* Al2HgTe4 in I-42m: r²SCAN+rVV10 mass density 5.70 g/cm3, E_hull (compound itself excluded from the hull) 12 meV atom⁻¹, cohesion energy 3.05 eV/atom [experiment: Al2HgTe4 (defect chalcopyrite, I-4): density 5.81 g/cm³ (structure assignment marked uncertain)]
* W2CoB2 in Immm: DFT (PBEsol) enthalpy of formation -0.5 eV/atom
* CKNSe in R3m: r²SCAN+rVV10 enthalpy of formation -0.3 eV/atom
* CsPdRb in Pnma: hybrid DFT (HSE06) theoretical smallest valence-to-conduction band separation at the same k-point 1.16 eV
* Ca2N2Zn in I4/mmm, +1.6% isotropic strain within the (001) plane: DFT (PBE) volume per atom 17 Å^3/atom [experiment: unstrained Ca2N2Zn (I4/mmm): volume 16.26 Å³/atom (diffraction)]
* GeH3Rb in R3m: DFT (r2SCAN) enthalpy of formation -0.2 eV/atom
* CHfMo in R3m: DFT (PBEsol) (remark: without LO-TO splitting) top zone-centre optical mode 656 cm⁻¹
* Cr3F5O7Se2 in P1: r²SCAN+rVV10 theoretical smallest valence-to-conduction band separation at the same k-point 0.22 eV